Calculated properties

1. SrMgZnAl2 (Imm2): DFT (r2SCAN) optical dielectric constant (real part, 633 nm) -0.27, imaginary permittivity ε″ at 633 nm 29
2. In(TeO<sub>3</sub>)Cl (P2<sub>1</sub>/c): r2SCAN+rVV10 rms vibrational amplitude of indium along a single axis at T = 0 K 0.037 Å, rms vibrational amplitude of tellurium along a single axis at T = 0 K 0.034 Å, rms vibrational amplitude of chlorine along a single axis at T = 0 K 0.058 Å, rms vibrational amplitude of oxygen along a single axis at T = 0 K 0.060 Å
3. C2H10Ce2F10N2 (C2/c): hybrid DFT (HSE06) theoretical bandgap energy 4.24 eV
4. RbBa<sub>4</sub>Sb<sub>3</sub>O (I4/mcm): DFT (r2SCAN) magnetic moment 0.00 μ_B/atom
5. Sn<sub>2</sub>O<sub>4</sub>Se (Imm2): r2SCAN+rVV10 density 6.39 g/cc, cohesive energy 4.59 eV per atom, density of states at the Fermi level 0.026 per eV per atom
6. L12 Fe<sub>3</sub>Ga, -2% biaxial strain in the (001) plane: HSE03 theoretical bandgap energy 0.00 eV
7. scheelite-type yttrium orthovanadate, hydrogen in an interstitial position: hybrid DFT (HSE06) trap level E<sub>t</sub> − E<sub>v</sub> (+1/0) 2.70 eV, trap depth E<sub>c</sub> − E<sub>t</sub> (+1/0) 1.70 eV
8. SrLaNiO<sub>4</sub> (I4mm): r2SCAN+U log-log slope of magnetic moment versus volume 1.37, bulk modulus −V(∂P/∂V) 146 GPa
9. Y<sub>2</sub>SnN (R-3m): DFT (r2SCAN) a 3.549 Å, cell length c 22.85 Å, density 6.206 g/cc, mean NN distance 2.633 Å
10. Ta<sub>4</sub>NiIr (I422): DFT (r2SCAN) absorption cross section per particle volume (C<sub>abs</sub>/V) for a small sphere immersed in water, 400 to 700 nm 11 μm²/μm³, absorption cross section per particle volume (C<sub>abs</sub>/V) for a small sphere immersed in water, 700 to 1350 nm 3.8 μm²/μm³
11. VCrRh (P4/nmm): DFT (r2SCAN) highest spin moment in any atom-centred sphere 2.02 μ_B
12. Mg<sub>2</sub>Zn<sub>4</sub>SSe<sub>2</sub>Te<sub>3</sub> (Pm): PBEsol+D3(BJ) (remark: doubtful: it includes the strain energy of another functional's geometry) ΔE<sub>f</sub> -0.62 eV per atom
13. beta-PbO (Pbcm): r2SCAN+rVV10 shifted to the HSE06 gap threshold energy for direct absorption of 1 per micrometer 3.26 eV, theoretical onset energy in excess of the band gap E<sub>g</sub> 0.30 eV, threshold energy for direct absorption of 10 per micrometer 3.58 eV, direct contribution to the absorption coefficient at 589 nm 0.00 per μm, theoretical maximum power conversion efficiency of a 0.5 μm thick solar cell from direct absorption 2.2 %
14. HfFe<sub>6</sub>Sn<sub>6</sub> (P6/mmm): DFT (r2SCAN) Hf 5d partial density of states at the Fermi level per eV per Hf atom 0.80, Fe 3d partial density of states at the Fermi level per eV per Fe atom 0.27, Sn 5s partial density of states at the Fermi level per eV per Sn atom 0.021, Sn 5p partial density of states at the Fermi level per eV per Sn atom 0.088
15. Mg<sub>2</sub>RhSi<sub>2</sub> (C2/m): DFT (r2SCAN) plasma frequency 4.01 eV, root mean square (RMS) electron velocity on the Fermi surface 6.17 ×10⁵ m/s, λ × ρ<sub>0</sub> 20.1 ×10⁻¹⁶ Ω m², minimum plasma frequency 2.96 eV, ω<sub>p</sub>,max 5.28 eV, ρλ along the most favorable axis 12.7 ×10⁻¹⁶ Ω m²
16. Ca<sub>2</sub>Pd<sub>4</sub>Ge<sub>3</sub>Bi (P-4m2): DFT (r2SCAN) density of states at the Fermi level with spin-orbit coupling 0.41 per eV per atom
17. ordered In<sub>0.5</sub>Ga<sub>0.5</sub>N (I-42d), oxygen substituting for nitrogen, in equilibrium with the phases into which the crystal would decompose: r2SCAN with HSE06 band edges defect formation energy E^f for a mid-gap Fermi level -0.58 eV
18. ZrNi<sub>2</sub>Si<sub>2</sub> (I4/mmm), -2.25% biaxial strain in the (110) plane: PET-OMat-S (machine-learned potential) cell volume per atom 13.5 Å3/atom; vs experiment: unstrained ZrNi2Si2 (I4/mmm): volume 13.61 Å³/atom (diffraction)
19. CsKGeSe<sub>3</sub> (C2/m): r2SCAN+rVV10 energy above the convex hull 1 meV per atom, cohesive energy 3.35 eV per atom, density 3.94 g/cc
20. Ca3ZnN (Pm-3m): DFT (r2SCAN) Pugh ratio (K/G) 1.20, P-wave velocity V<sub>P</sub> 6.14 km s⁻¹, shear-wave speed c<sub>s</sub> 3.85 km s⁻¹, mean acoustic wave velocity 4.24 km s⁻¹, Debye characteristic temperature 444 K, minimum lattice contribution to the thermal conductivity 0.95 W/m·K
21. TiCrP (P-62m): DFT (r2SCAN) magnetic polarization J 0.087 T, spin polarization P at the Fermi energy -59 %
22. Ti<sub>2</sub>Se<sub>9</sub> (P-1): r2SCAN+rVV10 and r2SCAN electron–LO-phonon coupling constant α<sub>e</sub> 1.78, electron polaron binding energy 27 meV, electron effective mass including polaronic renormalisation 2.0 m_e, valence-band Fröhlich constant 1.45, binding energy E<sub>pol</sub> of a hole polaron 23 meV, hole effective mass including the polaron correction 1.7 m_e
23. CdMg on amorphous HfO2: r2SCAN with HSE06 band edges (remark: a learned potential made the glass; doubtful) Φ<sub>Bp</sub> 4.61 eV
24. HfZrMnCo (F-43m): DFT (r2SCAN) unscreened intraband plasma energy 3.48 eV, lowest plasmon frequency 18.68 eV, solar absorptivity of the opaque material 44 %, light transmittance τ<sub>v</sub> of a 10 nm layer 21 %, absorptive part ε<sub>2</sub> of the interband dielectric function averaged from 800 to 2500 nm 39
25. Mg<sub>4</sub>Pt<sub>2</sub>Ag<sub>3</sub> (C2/m): DFT (r2SCAN) bulk modulus B 95 GPa
26. Ca3ScZn4 (P4/mmm): DFT (r2SCAN) G-modulus 31.1 GPa, Young's modulus E 75.7 GPa, lateral contraction ratio ν 0.22, density 3.91 g/cc, bulk modulus −V(∂P/∂V) 44.7 GPa, universal anisotropy factor A<sub>U</sub> 0.62
27. Sr<sub>2</sub>Cu<sub>2</sub>S<sub>3</sub> (C2/m): DFT (r2SCAN) Pugh ratio (K/G) 1.66, P-wave velocity V<sub>P</sub> 4.13 km s⁻¹, shear-wave speed c<sub>s</sub> 2.39 km s⁻¹, mean acoustic wave velocity 2.65 km s⁻¹, Debye characteristic temperature 280 K, minimum lattice contribution to the thermal conductivity 0.62 W/m·K
28. Nb<sub>2</sub>Fe<sub>3</sub>Ga (P6<sub>3</sub>/mmc): r2SCAN + spin-orbit coupling m<sub>L</sub>(Nb) with spins along the a direction -0.007 μ_B
29. AgGaSe<sub>2</sub>(103)/CuGaTe<sub>2</sub>(103) junction: r2SCAN+rVV10 with HSE06 band edges (remark: not checked against measurements) valence band lineup (AgGaSe<sub>2</sub> measured from CuGaTe<sub>2</sub>) -0.75 eV, conduction band lineup (AgGaSe<sub>2</sub> measured from CuGaTe<sub>2</sub>) -0.56 eV
30. CaCrN<sub>2</sub> (Fdd2): DFT (r2SCAN) site magnetic moment (max.) 1.68 μ_B, magnetic polarization J 0.45 T, absolute DOS spin polarization at E<sub>F</sub> 100 %, magnetic energy difference ΔE = E<sub>other</sub> − E<sub>FM</sub> (lowest-energy other order) 63.5 meV per magnetic atom
31. Sb<sub>2</sub>AsS<sub>2</sub> (C2/m), (1 0 -1) face, outermost layer S, subsurface Sb, from the bulk band edges: hybrid DFT (HSE06) surface IP 5.23 eV
32. calcium tantalum oxynitride (Pmc2<sub>1</sub>): r2SCAN + spin-orbit coupling valence-band spin splitting Δ<sub>v</sub> 4 meV, conduction-band spin splitting 13 meV, linear spin-splitting coefficient of the conduction band 0.20 eV Å